With r2SCAN, we obtain for rubidium indium molybdate in P-3 an atomic volume of 18.6 Å³ per atom. Measurements on RbInMo2O8 (P-3m1) find a volume of 18.62 Å³/atom (diffraction).
With r2SCAN+U, we obtain for K2NiF4-type dirubidium manganese tetrafluoride an atomic volume of 17.8 Å³ per atom.